First-principles data

cubic ordered Cs0.25K0.75Br (Pm-3m)
functional: PBEsol
relative permittivity εr (electronic contribution, averaged over directions): 2.614
directionally averaged linear coefficient of thermal expansion (CTE) at room temperature: 41.97 ×10⁻⁶ K⁻¹
average Grüneisen parameter at room temperature: 1.713
Cp at room temperature: 52.48 J/(mol K)
entropy at 298.15 K: 105.52 J/(mol K)
polarization-averaged long-wavelength refractive index: 1.617

Na3Sc2InS6 (C2/m)
functional: PBEsol
relative permittivity εr (electronic contribution, averaged over directions): 6.290
directionally averaged linear coefficient of thermal expansion (CTE) at room temperature: 17.10 ×10⁻⁶ K⁻¹
average Grüneisen parameter at room temperature: 1.432
Cp at room temperature: 282.8 J/(mol K)
entropy at 298.15 K: 357.1 J/(mol K)
polarization-averaged long-wavelength refractive index: 2.508

rhombohedral Mg2TiSiO6 (R3)
functional: PBEsol
relative permittivity εr (electronic contribution, averaged over directions): 4.063
directionally averaged linear coefficient of thermal expansion (CTE) at room temperature: 7.359 ×10⁻⁶ K⁻¹
average Grüneisen parameter at room temperature: 1.333
Cp at room temperature: 174.8 J/(mol K)
entropy at 298.15 K: 130.9 J/(mol K)
polarization-averaged long-wavelength refractive index: 2.016

B2 CsCl
functional: PBEsol
relative permittivity εr (electronic contribution, averaged over directions): 2.974
directionally averaged linear coefficient of thermal expansion (CTE) at room temperature: 49.37 ×10⁻⁶ K⁻¹
average Grüneisen parameter at room temperature: 2.289
Cp at room temperature: 54.16 J/(mol K)
entropy at 298.15 K: 101.98 J/(mol K)
polarization-averaged long-wavelength refractive index: 1.724
expt.: electronic permittivity = 2.6, linear thermal expansion coefficient = 46 10⁻⁶/K, Grüneisen parameter = 1.98 (CsCl structure, low-temperature limit (T to 0 K)), heat capacity = 52.6 J/(mol K) (298 K), standard entropy = 101 J/(mol K) (298.15 K, evaluated compilation), refractive index = 1.642 (8-coordinated Cs, at 589 nm)

otavite (CdCO3) (R-3c)
functional: PBEsol
relative permittivity εr (electronic contribution, averaged over directions): 3.387
directionally averaged linear coefficient of thermal expansion (CTE) at room temperature: 8.248 ×10⁻⁶ K⁻¹
average Grüneisen parameter at room temperature: 1.010
Cp at room temperature: 81.85 J/(mol K)
entropy at 298.15 K: 98.00 J/(mol K)
polarization-averaged long-wavelength refractive index: 1.840
expt.: linear thermal expansion coefficient = 18.98 10⁻⁶/K (calcite type, along c, 298 K), heat capacity = 82 J/(mol K) (298 K), standard entropy = 105 J/(mol K) (298 K), refractive index = 1.612 (otavite, calcite type, at 589 nm, along c)

cubic ordered Rb0.75K0.25Cl (Pm-3m)
functional: PBEsol
relative permittivity εr (electronic contribution, averaged over directions): 2.389
directionally averaged linear coefficient of thermal expansion (CTE) at room temperature: 38.50 ×10⁻⁶ K⁻¹
average Grüneisen parameter at room temperature: 1.652
Cp at room temperature: 51.72 J/(mol K)
entropy at 298.15 K: 92.86 J/(mol K)
polarization-averaged long-wavelength refractive index: 1.546

cubic Sr3PbF8 (Pm-3m)
functional: PBEsol
relative permittivity εr (electronic contribution, averaged over directions): 2.550
directionally averaged linear coefficient of thermal expansion (CTE) at room temperature: 18.82 ×10⁻⁶ K⁻¹
average Grüneisen parameter at room temperature: 1.803
Cp at room temperature: 283.1 J/(mol K)
entropy at 298.15 K: 353.2 J/(mol K)
polarization-averaged long-wavelength refractive index: 1.597

cubic ordered Rb0.75K0.25I (Pm-3m)
functional: PBEsol
relative permittivity εr (electronic contribution, averaged over directions): 2.883
directionally averaged linear coefficient of thermal expansion (CTE) at room temperature: 41.65 ×10⁻⁶ K⁻¹
average Grüneisen parameter at room temperature: 1.626
Cp at room temperature: 52.52 J/(mol K)
entropy at 298.15 K: 115.90 J/(mol K)
polarization-averaged long-wavelength refractive index: 1.698